Calculated properties

Formula  Space group  System  Theory  Energy of Mn²⁺'s emission [eV]
CaSiF6  R-3  -  a hybrid's calculation of manganese's light (HSE06 ΔSCF on r2SCAN+U's structure, scaled to measurement)  2.45
Mg<sub>2</sub>ZnS<sub>3</sub>  Cmc2<sub>1</sub>  -  a hybrid's calculation of manganese's light (HSE06 ΔSCF on r2SCAN+U's structure, scaled to measurement)  2.205
Ca<sub>3</sub>In<sub>2</sub>Br<sub>8</sub>  C2/m  -  a hybrid's calculation of manganese's light (HSE06 ΔSCF on r2SCAN+U's structure, scaled to measurement)  1.995
KCa<sub>7</sub>GaSn<sub>6</sub>Te<sub>7</sub>O<sub>42</sub>  P3  ion: Mn2+  a hybrid's calculation of manganese's light (HSE06 ΔSCF on r2SCAN+U's structure, scaled to measurement)  2.53
Ca<sub>2</sub>SnO<sub>4</sub> (calcium orthostannate)  Pbca  -  a hybrid's calculation of manganese's light (HSE06 ΔSCF on r2SCAN+U's structure, scaled to measurement)  2.133
CaInGaO<sub>4</sub>  Pnma  -  a hybrid's calculation of manganese's light (HSE06 ΔSCF on r2SCAN+U's structure, scaled to measurement)  2.25
corundum-type Mg<sub>4</sub>Ta<sub>2</sub>O<sub>9</sub>  -  ion: Mn2+  a hybrid's calculation of manganese's light (HSE06 ΔSCF on r2SCAN+U's structure, scaled to measurement)  1.631
SrCaAlTaO<sub>6</sub>  I-4  ion: Mn2+, site: Ca  a hybrid's calculation of manganese's light (HSE06 ΔSCF on r2SCAN+U's structure, scaled to measurement)  1.84